First-principles data

At the r²SCAN+U level, CsF7V2 (C2, monoclinic) shows a largest atom-resolved magnetic moment of 1.53 Bohr magnetons, a net magnetization of 0.00 T and a ferromagnetic stabilization energy relative to the lowest competing magnetic order of -24 meV per magnetic atom.
At the r²SCAN level, C2CaO6Zn (R-3, rhombohedral) shows a bulk elastic modulus of 106 GPa.
According to PET-OMAD-S (machine-learned potential), BAl2As3 (P3m1) has a bulk elastic modulus of 79 GPa.
According to MS2, O3-NaO2Rh has a calculated bandgap of 1.96 eV. As measured, it has a band gap of 1.8 eV (298 K, UV-vis diffuse reflectance).
At the r²SCAN level, CoV (Pm-3m, cubic) shows a largest atom-resolved magnetic moment of 1.56 Bohr magnetons, a net magnetization of 0.95 T, a Fermi-level spin polarization magnitude of 63 % and a ferromagnetic stabilization energy relative to the lowest competing magnetic order of 77 meV per magnetic atom.
At the r²SCAN level, dimanganese nitride (Mn2N) (P4_2/mnm, tetragonal) shows a largest atom-resolved magnetic moment of 3.23 Bohr magnetons, a net magnetization of 0.00 T, a Fermi-level spin polarization magnitude of 0.0 % and a ferromagnetic stabilization energy relative to the lowest competing magnetic order of -237 meV per magnetic atom. As measured, Mn2N (ξ-Fe2N type, Pbcn) has an ordered moment of 1.4 μB (for Mn, 230 K, neutron diffraction).
According to r²SCAN, Li3Mn(CN2)N (P4/nmm) has a magnetic moment of 0.00 Bohr magnetons per atom.
According to r²SCAN, caesium uranate (Cs2UO4) (I4/mmm, tetragonal) has a calculated direct gap Eg^dir of 2.08 eV.
According to GGA-PBEsol, rock salt scandium monoantimonide (Fm-3m, cubic) has a volume per atom of 24.5 Å^3/atom. In experiments on it, the volume is 24.87 Å³/atom (diffraction).
At the r²SCAN+rVV10 level, titanium(II) fluoride (TiF2) (P-3m1, trigonal) (spin-unpolarized) shows a calculated bandgap of 0.00 eV.
At the HSE level, hexagonal antiperovskite Ba3NSb shows a calculated direct gap Eg^dir of 1.48 eV.
At the PET-OMAD, anharmonic (SCPH) (on a structure that the potential relaxed and DFT didn't) level, Cs2Pt (P63/mmc) (temperature: 300) shows a lowest static phonon frequency in the supercell at 300 K (SCPH, machine-learned potential) of -11 cm-1, a lowest cell-doubling ω_static (SCPH, 300 K, MLIP) of -10 cm-1 and a degree of anharmonicity σ at 300 K from SCPH with a machine-learning potential of 0.64.